First-principles data

Task: estimate the r2SCAN result for ZrK4O4 (space group P-1, #2).
Answer: mean atoms-in-molecules (AIM) basin volume for K 20.9 Å^3, mean atoms-in-molecules (AIM) basin volume for Zr 13.5 Å^3 and mean atoms-in-molecules (AIM) basin volume for O 20.9 Å^3

Task: estimate the r2SCAN with HSE06 band edges result for the O self-interstitial in zincospiroffite (Zn2Te3O8) (remark: further charges may be stable).
Answer: (2-/0) charge transition level above the VBM 2.61 eV and (2-/0) charge transition level below the CBM 2.14 eV

Q: What does r2SCAN give for Li2BaMg2Ge2 (space group R-3m)?
A: The σ_abs/V for a small spherical nanoparticle in water at λ = 400–700 nm is 9.9 μm²/μm³ and the σ_abs/V for a small spherical nanoparticle in water at λ = 700–1350 nm is 2.5 μm²/μm³.

Q: What does HSE06 give for Bi2SeO6 (space group Ccce)?
A: The calculated smallest valence-to-conduction band gap at the same k-point is 3.440 eV and the median ħω of optical transitions is 7.742 eV.

Task: estimate the r2SCAN result for CuBa2GeSi2 (space group Fmmm, #69).
Answer: V/N 25.7 Å³ per atom

Q: What does r2SCAN give for Zr3GeO8 (space group I-42m, #121)?
A: The thermal expansion coefficient along the a axis at room temperature is 5.1 ×10⁻⁶ K⁻¹, the thermal expansion coefficient along the b axis at room temperature is 5.1 ×10⁻⁶ K⁻¹ and the linear thermal expansion coefficient along the c axis at room temperature is 8.8 ×10⁻⁶ K⁻¹.

Task: estimate the r2SCAN result for layered perovskite Ti3La2Li2O10 (remark: has imaginary modes).
Answer: phonon ω_min (imaginary modes negative) -191 1/cm, ω_max 888 1/cm and zone-center wavenumber ν_LO of the highest longitudinal mode 888 1/cm

Task: estimate the r2SCAN result for In5AgTe8 (space group P-42m, #111).
Answer: ordinary refractive index 3.053 and index of refraction for c-polarized light 3.066

Task: estimate the r2SCAN result for GaNaS2 (space group P-3m1, #164) (on the lattice of NaAlS2).
Answer: calculated smallest valence-to-conduction band gap at the same k-point 2.410 eV

Q: What does r2SCAN give for Pt5Pd6Hf (space group Immm, #71)?
A: The free-carrier plasma energy without interband screening is 3.76 eV, the smallest principal value of unscreened ħω_p is 3.33 eV, the −ε′/ε″ (633 nm) is 0.54, the opaque-surface solar absorptance α_sol is 30 %, the T_lum (film thickness 10 nm) is 20 % and the spectral extent of optical hyperbolicity is 0.00 eV.

Task: estimate the r2SCAN result for Ni3MgLa2As4 (space group P-4m2, #115).
Answer: PDOS(E_F) of lanthanum 5d orbitals per eV per atom of La 0.22, PDOS(E_F) of lanthanum 4f orbitals per eV per atom of La 0.094, PDOS(E_F) of nickel 3d orbitals per eV per atom of Ni 0.59, PDOS(E_F) of arsenic 4s orbitals per eV per atom of As 0.033 and PDOS(E_F) of arsenic 4p orbitals per eV per atom of As 0.26

Q: What does r2SCAN+rVV10 give for amorphous Ti62Ge27Zr11 oxide (remark: a learned potential made the glass; this method failed its lab check; its conductivities tend to be low)?
A: The Allen–Feldman thermal conductivity κ_AF at T = 100 K is 0.485 W m-1 K-1, the Allen–Feldman thermal conductivity κ_AF at T = 150 K is 0.700 W m-1 K-1, the Allen–Feldman thermal conductivity κ_AF at T = 200 K is 0.855 W m-1 K-1, the Allen–Feldman thermal conductivity κ_AF at T = 250 K is 0.967 W m-1 K-1, the Allen–Feldman thermal conductivity κ_AF at T = 400 K is 1.15 W m-1 K-1 and the Allen–Feldman thermal conductivity κ_AF at T = 500 K is 1.21 W m-1 K-1.

Q: What does r2SCAN give for Th2Al2C3 (space group Pnnm)?
A: The Th 6d electron count per atom (filled states) is 2.3, the Th 5f electron count per atom (filled states) is 0.7, the centroid of the occupied Th 5f PDOS (E_F = 0) is -1.83 eV, the Al 3p electron count per atom (filled states) is 1.6, the C 2p electron count per atom (filled states) is 3.3 and the centroid of the occupied C 2p PDOS (E_F = 0) is -2.44 eV.

Q: What does r2SCAN give for an IrPTe(001) slab (space group P21/c, #14) (12.1 Å film)?
A: The surface formation energy is 1.04 J m-2.

Task: estimate the RPBE result for a Sc4Sb3Te(001) slab (space group Cmmm, #65) (slab: large).
Answer: oxygen adsorption energy calculated with the RPBE functional -2.46 eV

Task: estimate the HSE06 result for a NiSrSi2(11-20) slab (space group R3m, #160) (9.7 Å film) (remark: doubtful).
Answer: N(E) within ~0.2 eV of E_F 0.333 states/eV per atom

Task: estimate the r2SCAN result for SrAg2Al2 (space group I4/mmm).
Answer: plasma energy ħω_p 5.62 eV, RMS Fermi velocity 7.55 ×10⁵ m/s, ρ_0λ product 12.6 ×10⁻¹⁶ Ω m², lowest Drude plasma frequency 5.34 eV, ħω_p (max) 6.16 eV and ρ × λ (best axis) 11.5 ×10⁻¹⁶ Ω m²

Q: What does r2SCAN give for an ordered In0.5Ga0.5Sb(110) slab (space group I-42d, #122) (6.7 Å film)?
A: The calculated smallest valence-to-conduction band gap at the same k-point is 0.726 eV.
As measured, bulk In0.5Ga0.5Sb (alloy, F-43m) has a band gap of 0.43 eV.

Task: estimate the HSE06 result for orthorhombic-I HfO2 (space group Pbca, #61).
Answer: calculated energy gap 5.97 eV
In the lab, HfO2 (monoclinic, P21/c) shows a band gap of 5.31 eV (powder, 300 K, diffuse reflectance).

Q: What does r2SCAN with HSE06 band edges give for Li replacing Sr in SnSr2O4 (space group Cmce, #64)?
A: The unpaired-spin count for q = +1 is 0.00, the unpaired-spin count for q = 0 is 1 and the unpaired-spin count for q = -1 is 0.00.

Task: estimate the r2SCAN+rVV10 result for matlockite-type PbIF.
Answer: heat capacity per unit mass at constant volume and 298 K 0.205 kJ/(kg K)

Q: What does r2SCAN+rVV10+SOC give for Zn4SSe3 (space group I-42m) (+2% uniaxial strain along [001], other dimensions held)?
A: The E(ε) − E(0) is 2.561 meV/atom and the uniaxial stress (+ tensile, − compressive) is 1.882 GPa.

Task: estimate the r2SCAN+rVV10 result for 1T-VSe2.
Answer: E_exf 22.9 meV/Å^2 and exfoliation energy without dispersion correction 5.18 meV/Å^2

Task: estimate the r2SCAN result for Rh2ThB2C (space group I4/mmm, #139).
Answer: intrinsic resistivity at 300 K 13.0 uOhm cm

Q: What does r2SCAN+U give for MnP2O7 (space group P-1, #2)?
A: The elastic constant C44 is 82.0 GPa, the elastic constant C55 is 74.5 GPa, the elastic constant C66 is 42.7 GPa, the elastic constant C14 is 13.0 GPa, the elastic constant C15 is 19.1 GPa and the elastic constant C16 is -23.3 GPa.

Q: What does MACE-MPA-0 (machine-learned potential) give for AlCoIrZr (space group F-43m, #216) (+1.2% biaxial strain in the (001) plane) (remark: without LO-TO splitting)?
A: The highest optical phonon frequency at Γ is 292 1/cm.

Task: estimate the r2SCAN result for V3TiZr4As4 (space group C2/m, #12).
Answer: formation enthalpy -1.02 eV atom⁻¹

Q: What does r2SCAN give for VSrO3Cl (space group Pnma, #62)?
A: The bulk modulus B is 65 GPa.

Q: What does PBEsol give for ordered Cs0.25K0.25Rb0.5LiTe (space group I4mm, #107) (-1.5% biaxial strain in the (001) plane)?
A: The lowest zone-center optical phonon frequency (negative if imaginary) is 53.52 1/cm, the average high-frequency dielectric constant is 4.699, the polarization-averaged long-wavelength refractive index is 2.168 and the birefringence Δn (n_e − n_o) is -0.083.

Q: What does PBEsol give for SnNi6Ta (space group P4/mmm, #123)?
A: The formation enthalpy is -0.31 eV atom⁻¹.

Task: estimate the r2SCAN result for SnGa6In8 (space group R-3, #148).
Answer: calculated SOC-corrected band gap 0.00 eV

Task: estimate the r2SCAN+rVV10 shifted to the HSE06 gap result for Tl3CeSc2S6 (space group C2/m).
Answer: long-wavelength index of refraction 2.51, ε_inf 6.31, n at 589 nm 2.66, Δn (long-wavelength limit) 0.087, birefringence value (Δn) at λ = 589 nm 0.117 and direct optical absorption onset E_onset at 1 μm⁻¹ 2.33 eV